First-principles data

Crystal & Space group & Case & Theory & Remark & Result & observed \\
\hline
LaNi$_4$Ag & F$\bar{4}$3m & - & LDA & - & ΔH$_f$ -0.20 eV atom⁻¹ & - \\
Pt$_2$Si(100) (I4/mmm)/NbRuSb(100) (F$\bar{4}$3m) interface & - & - & r2SCAN+rVV10 & this method failed a lab check: work of separation & work of separation (WoS) 2.69 J/m2 & - \\
CoPt$_3$Ni$_4$ & P4/mmm & - & HSE06 & doubtful: it relaxed to a cell whose proportions differ from the given one's by over 8% & volume per atom 13.1 A^3/atom & - \\
TiV5 & P-1 & - & r2SCAN & - & zz component of the Ti electric-field-gradient tensor in its principal axis system 6.81 ×10²¹ V/m²; Ti quadrupolar asymmetry parameter η$_Q$ 0.07; Ti quadrupolar coupling constant C$_Q$ (absolute value) 40.6 MHz; highest Ti NQR frequency 8.71 MHz & - \\
zinc-blende InP & F-43m & Sn on In's site next to Zn on In's site & r2SCAN & - & relative energy of the most stable configuration found at 5.91 Å separation (q = 0, closest pair set to zero) 0.08 eV & - \\
Sr$_2$Eu$_2$Sb$_2$O & I4/mmm & - & r2SCAN+rVV10 & - & volume per atom 29.1 A^3/atom & - \\
Sn$_2$As$_2$Te$_5$ & P$\bar{3}$m1 & - & r2SCAN+rVV10 & - & energy separation ΔE to the next valence band 0.38 eV & - \\
α-GaN & - & (Li$_\text{Ga}$–Sc$_\text{Ga}$) defect complex & HSE06 & shallow levels aren't counted & q$_{max}$ (most positive stable charge) 1 e; minimum stable charge -2 e & - \\
Li$_2$GaVO$_4$ & P$\bar{1}$ & - & r2SCAN+U & - & total magnetic moment per atom 0.00 μ_B/atom & - \\
RaPb2I6 & C2/m & - & r2SCAN+rVV10 & - & exfoliation energy 9.6 meV Å⁻²; exfoliation energy per atom 65 meV/atom; E$_{exf}$ (lower-energy stacking) 10.1 meV Å⁻² & - \\
CaZn2F6 & C2/m & - & r2SCAN & - & elastic shear modulus 25.0 GPa; Young's modulus of elasticity 66.8 GPa; Poisson's ratio 0.34; mass density 3.88 g/cm3; bulk modulus (K) 67.4 GPa; universal anisotropy index A^U 1.8 & - \\
Ba$_3$Au$_4$Zn$_2$Al$_2$ & P$\bar{3}$m1 & - & r2SCAN & - & unscreened Drude plasma frequency ħω_p 3.76 eV; smallest eigenvalue of the unscreened plasma frequency tensor 2.43 eV; lowest bulk plasmon energy 7.92 eV; localised surface plasmon Q factor (−ε$_1$/ε$_2$) for 633 nm light 0.51; total solar absorptance of an opaque surface 38 %; daylight transmission at 10 nm thickness 35 % & - \\
KSb$_2$Se$_4$ & P$\bar{1}$ & neutral Se$_\text{Sb}$ defect (5-fold site), periodic cell with 28 atoms & TASK & - & total magnetic moment per cell 1 Bohr magnetons; highest spin moment of any atom 0.319 Bohr magnetons & - \\
orthoferrite SmFeO$_3$ & - & - & r2SCAN+U & without LO-TO splitting & highest-frequency Γ mode without LO–TO splitting 655 cm-1 & highest zone-centre phonon = 640.5 cm⁻¹ (powder, 80 K, Raman) \\
MoAl$_{12}$ & Im$\bar{3}$ & - & r2SCAN & - & temperature coefficient of resistance (TCR) at 300 K 0.40 % per K; electrical resistivity at 77 K 2.1 μΩ cm; ρ$_{wire}$ (8 nm, 300 K, best of three axes) 50 μΩ cm; 300 K current-weighted mean free path of conduction electrons 11 nm; transport relaxation time τ$_{tr}$ (Drude model, 300 K) 15 fs; electron thermal conductivity k$_e$ at 300 K (WF law) 33 W/m-K & - \\
CoAs & Pnma & - & r2SCAN & - & ΔH$_f$ -0.19 eV atom⁻¹ & formation enthalpy = -40.6 kJ/mol (298.15 K) \\